Simulation summary

| formula | symmetry | case | functional | remark | result | observed |
|---|---|---|---|---|---|---|
| trigonal barium disilicide | P-3m1 | (10-10) in-plane biaxial strain of -0.75% | r²SCAN | without LO-TO splitting | top zone-centre optical mode 409 cm^-1 | BaSi2 (orthorhombic, Pnma): highest zone-centre phonon = 486 cm⁻¹ (film, Raman microscopy) |
| hexagonal molybdenum disulfide (MoS2) | P6_3/mmc | - | r2SCAN+rVV10, at 300 K with vibrations | - | vibrationally corrected r²SCAN volume at 300 K 18.22 Å³ per atom | volume = 17.86 Å³/atom (diffraction) |